We ran r2SCAN on monoclinic ZrHfCa₂O₆ [P2₁/c, monoclinic] and found that its mean atomic volume is 12.8 Å³/atom.
When cubic TiZrSrBaO₆ [F4̄3m, cubic] (+1.5% [001] uniaxial strain) is calculated with PBEsol, the mean atomic volume is 13.3 Å³/atom.
We ran MS2 on hexagonal Hg₃AsS₄Br [P6₃mc, hexagonal] and found that its mean atomic volume is 26.0 Å³/atom.
We ran r2SCAN on NaTl [P63/mmc] and found that its mean atomic volume is 29.6 Å³/atom. In the lab, NaTl (Fd-3m) shows a volume of 26.19 Å³/atom (diffraction).